Q: What does PBEsol give for orthorhombic PtCu₅TaTi (space group Pmm2) (-1.2% biaxial strain in the (001) plane)?
A: The V/N is 13.2 Å3/atom.

Task: estimate the r2SCAN+rVV10 result for orthorhombic AuCs₃Ge₄ (space group Pmmn).
Answer: V/N 35.5 Å3/atom
When it is measured, the volume is 35.69 Å³/atom (diffraction).

Task: estimate the r2SCAN+rVV10 result for PrC16Br2 (space group Imma).
Answer: V/N 14.9 Å3/atom

Task: estimate the PBEsol+U result for tetragonal MnRb₂CsO₄ (space group I4̄).
Answer: V/N 23.0 Å3/atom

Q: What does r2SCAN+rVV10 give for monoclinic SbTeI (space group C2/m)?
A: The V/N is 35.7 Å3/atom.
In the lab, SbTeI (C2/m) shows a volume of 34.63 Å³/atom (diffraction).

Q: What does MACE-MPA-0 (machine-learned potential) give for rhombohedral Hf₅CN₄ (space group R3̄m)?
A: The V/N is 11.8 Å3/atom.

Q: What does r2SCAN give for cubic Au₅Ca (space group F4̄3m)?
A: The V/N is 19.7 Å3/atom.

Task: estimate the r2SCAN result for triclinic Li₂Cs₂SiO₄ (space group P1̄).
Answer: V/N 16.0 Å3/atom

Q: What does PET-MAD-S 1.6 (machine-learned potential) give for rhombohedral ordered Hg₀.₂Zn₀.₈S₀.₂Te₀.₈ (space group R3m) (+1% uniaxial strain along [1-100])?
A: The V/N is 28.1 Å3/atom.

Task: estimate the r2SCAN result for hexagonal AlNb₄SiC₂ (space group P6̄m2).
Answer: V/N 14.2 Å3/atom

Task: estimate the r2SCAN result for Zr9Mo4Ir (space group P63/mmc).
Answer: V/N 20.6 Å3/atom

Q: What does r2SCAN give for tetragonal ZnFeZr₄ (space group P4/mcc)?
A: The V/N is 19.6 Å3/atom.